Calculated properties

Task: estimate the r²SCAN result for Pt6Cu5B (space group Immm).
Answer: unscreened free-carrier plasma energy ħω_p 5.18 eV, smallest eigenvalue of the unscreened plasma frequency tensor 4.75 eV, localised surface plasmon Q factor (−ε$_1$/ε$_2$) for 633 nm light 0.22, absorptance averaged over the solar spectrum in the opaque limit 34 %, visible light transmittance of a 10 nm film 21 % and spectral extent of optical hyperbolicity 0.00 eV

Task: estimate the HSE result for interstitial F neighboring a Zr-for-Hf substitution (F$_{i}$–Zr$_{Hf}$) in baddeleyite-type hafnium oxide (remark: Zr_Hf–F_i can rearrange into a lower defect; F_i can rearrange into a lower defect).
Answer: complex binding energy (E$_F$ = E$_v$ + E$_g$/2, energy cost of separating the pair) 0.06 eV and complex binding energy (n-type limit, E$_F$ = E$_c$, energy cost of separating the pair) -0.05 eV

Q: What does r²SCAN+D3(BJ) give for BiSb$_3$Te$_4$S$_2$ (space group Pm)?
A: The direction-averaged hole mass m$_h$ (harmonic mean) is 0.141 m_e, the maximum phonon frequency at Γ (simulation cell) is 209.6 cm⁻¹ and the mixing energy relative to Bi$_2$Te$_2$S and Sb$_2$Te$_2$S in the R$\bar{3}$m structure is 1.886 meV atom⁻¹.

Task: estimate the r²SCAN+rVV10 result for Ba$_3$Ga$_2$As$_4$ (space group C2/m).
Answer: volume-specific absorption cross-section σ$_{abs}$/V of a small sphere in H₂O (400–700 nm) 8.4 μm²/μm³ and volume-specific absorption cross-section σ$_{abs}$/V of a small sphere in H₂O (700–1350 nm) 1.5 μm²/μm³

Q: What does r²SCAN give for Ni$_7$GaSb$_2$ (space group I4/mmm)?
A: The orbital-resolved DOS at E$_F$ for Ni 3d (eV⁻¹ per Ni atom) is 0.59, the orbital-resolved DOS at E$_F$ for Ga 4s (eV⁻¹ per Ga atom) is 0.061, the orbital-resolved DOS at E$_F$ for Ga 4p (eV⁻¹ per Ga atom) is 0.15, the orbital-resolved DOS at E$_F$ for Sb 5s (eV⁻¹ per Sb atom) is 0.023 and the orbital-resolved DOS at E$_F$ for Sb 5p (eV⁻¹ per Sb atom) is 0.31.

Task: estimate the HSE06+D3 result for W$_2$TiS$_5$Te (space group Cm).
Answer: calculated E$_g$^dir 0.863 eV

Q: What does r²SCAN with HSE06 band edges give for a Nb vacancy defect (Vac$_{Nb}$) in stibiocolumbite (NbSbO$_4$) (remark: further charges may be stable)?
A: The ZPL (e⁻ capture at q = +3) is 2.32 eV, the E$_{rel}$ (e⁻ capture at q = +3) is 1.36 eV, the vertical emission energy for radiative electron capture by the +3 state is 0.96 eV and the emission FWHM at 300 K for electron capture in charge state +3 is 0.69 eV.

Task: estimate the r²SCAN result for Hf2TiBi2 (space group Cmc21).
Answer: Ti-projected spin moment magnitude from a calculation with spin-orbit coupling 0.13 μB and total spin moment M$_{spin}$ with spin–orbit coupling (SOC) 0.13 μB per formula unit

Task: estimate the HSE result for a native In interstitial (In$_{i}$) in BaIn$_2$Se$_4$ (space group Fddd).
Answer: (1+/3+) defect level above the top of the valence band 0.41 eV and (1+/3+) defect level below the bottom of the conduction band 2.26 eV

Q: What does r²SCAN give for Fr$_3$(B$_{12}$H$_{12}$)Cl (space group R$\bar{3}$m)?
A: The average partial charge on francium by Bader partitioning is 0.89 e, the average partial charge on boron by Bader partitioning is 0.50 e, the average partial charge on hydrogen by Bader partitioning is -0.66 e and the average partial charge on chlorine by Bader partitioning is -0.86 e.

Task: estimate the r²SCAN result for MnGa2Se3S (space group P1).
Answer: electron mass 15° off the [1$\bar{1}$$\bar{1}$] direction 0.58 m_e, conduction-band effective mass at 16° to the b direction 0.64 m_e and m$_e$* (18° from c*) 0.83 m_e

Task: estimate the r²SCAN result for Ho3PON4 (space group I4/mcm) (remark: has imaginary modes).
Answer: min. phonon freq. (imag. as negative) -123 cm⁻¹, phonon cutoff frequency 1057 cm⁻¹ and highest zone-centre LO frequency 1057 cm⁻¹

Task: estimate the r²SCAN result for Na$_2$Mo$_4$O$_{13}$ (space group P$\bar{1}$).
Answer: hole effective mass along [100] 1.0 m_e and hole mass m$_h$ at 11° off the b-axis 22 m_e

Task: estimate the r²SCAN result for a random substitutional alloy of La$_{0.5}$Mg$_{0.5}$CoGe (space group P4/nmm).
Answer: average magnitude of the local Co spin moment (atomic spheres) 1.09 μB

Experiment gives GeTe (Fm-3m) a volume of 26.81 Å³/atom (diffraction).
Q: What does vdW-DF-C09 give for GeTe (space group Cmcm) (remark: doubtful: it relaxed to a cell whose proportions differ from the given one's by over 8%)?
A: The cell volume per atom is 30 Å^3/atom.

Task: estimate the r²SCAN result for Zr2Cu2In (space group P42/mnm) (remark: without LO-TO splitting).
Answer: highest Γ-point phonon frequency 243 cm⁻¹

Q: What does r²SCAN give for Ca$_2$PdPt$_2$ (space group Immm)?
A: The L* is 72, the a* coordinate in CIELAB color space is 5, the b* is -1 and the metric chroma C*$_{ab}$ is 5.

Task: estimate the r²SCAN with HSE06 band edges result for an O vacancy defect (Vac$_{O}$) in Na$_{14}$Cd$_2$O$_9$ (space group P$\bar{3}$) (site 1a at 0 0 0, in the growth that favours it most) (remark: further charges may be stable).
Answer: ΔE$_f$(q = +2) with the Fermi energy at the VBM -2.11 eV, ΔE$_f$(q = +1) with the Fermi energy at the VBM -0.61 eV and ΔE$_f$(q = 0) with the Fermi energy at the VBM 1.90 eV

Task: estimate the r²SCAN result for RbLaF$_4$ (space group Pnma).
Answer: highest infrared-active longitudinal optical mode frequency 411 cm⁻¹

Q: What does r²SCAN with HSE06's shift give for amorphous As41S59 (remark: a learned potential made the glass)?
A: The index of refraction at 1550 nm is 2.474.

Task: estimate the r²SCAN result for CsSn4O8 (space group I4/m).
Answer: D(E$_F$) 0.093 per eV per atom

Q: What does r²SCAN+U give for the (110) facet of Na$_2$UO$_2$(BO$_3$) (space group Cmcm) (outermost layer O, subsurface U)?
A: The isotropic surface stress f (tensile positive) is 0.6 N/m.

Q: What does r²SCAN give for Ta$_2$Os$_6$C (space group Fm$\bar{3}$m)?
A: The net spin moment is 0.0 μ_B/atom.

Q: What does r²SCAN give for Na$_2$CaCdAs$_2$ (space group Pmc2$_1$)?
A: The splitting of the top two valence bands is 0.05 eV.